Simulation summary

BaAgSb2 [#129] / r²SCAN / net magnetic moment μ 0.00 μB/atom
CaGaSiH [#156], +1.5% biaxial strain parallel to (0001) / MACE-MPA-0 (machine-learned potential) (remark: without LO-TO splitting) / highest Γ-point phonon frequency 1180 cm-1
PbWO5 [#31], under 6 GPa pressure / MACE-MPA-0 (machine-learned potential) / cell volume per atom 15.1 Å3/atom
MoN [#64] / r²SCAN / ΔEf -0.52 eV/atom; vs measured: MoN (phase not stated): formation enthalpy = -17 kcal/mol
CaF2 [Fm-3m], +1.5% biaxial strain in the (001) plane / PBEsol / frequency of the lowest Γ-point optical mode (negative values denote imaginary frequencies) 237.3 cm-1 / mean κ_lat (T = 300 K) 7.113 W/(m·K) / basal-plane (⊥ c) lattice thermal conductivity at room temperature 7.179 W/(m·K) / lattice contribution to the c-axis thermal conductivity at room temperature 6.981 W/(m·K) / lattice thermal conductivity (κxx + κyy + κzz)/3 at room temperature with one isotope per element 7.138 W/(m·K); vs measured: unstrained CaF2 (Fm-3m): thermal conductivity = 10 W/(m K) (295 K); unstrained CaF2 (fluorite, Fm-3m): thermal conductivity = 9.71 W/(m K)
NaNbMoO6 [#146] / r²SCAN, an upper bound / polar well depth 26.8 meV/atom / ferroelectric switching barrier 26.8 meV/atom
NaCl-type BaSe / PBEsol+SOC / computed band-gap energy 1.62 eV; vs measured: band gap = 3.7 eV
spinel Y2CdS4 / r²SCAN / electron density-of-states effective mass 0.272 m₀ / minimum directional electron effective mass 0.282 m₀ / electron effective mass in the heaviest direction 0.282 m₀ / energy separation to the next conduction band at the CBM 1.16 eV / valence-band DOS effective mass 2.77 m₀ / smallest principal effective mass of holes 1.09 m₀
Zr Σ7(21-30) grain boundary with Au and Pd solutes / VASP (PBEsol) / grain boundary formation energy -0.179 J m⁻² / solute segregation energy -0.947 eV per solute / GB excess volume 0.632 Å
LuMg2TaO6 [#146] / r²SCAN / ρ 7.27 g/cm3 / decomposition energy ΔEd (compound minus competing phases) 37 meV/atom / cohesive energy Ec 6.54 eV/atom
BaRh3O6 [#63] / r²SCAN+rVV10 / ρ 6.16 g/cm3 / cohesive energy Ec 5.12 eV/atom / density of states at the Fermi level 0.32 per eV per atom
Hf2CBi [#194] / r²SCAN / intrinsic resistivity at 300 K 18.7 μΩ·cm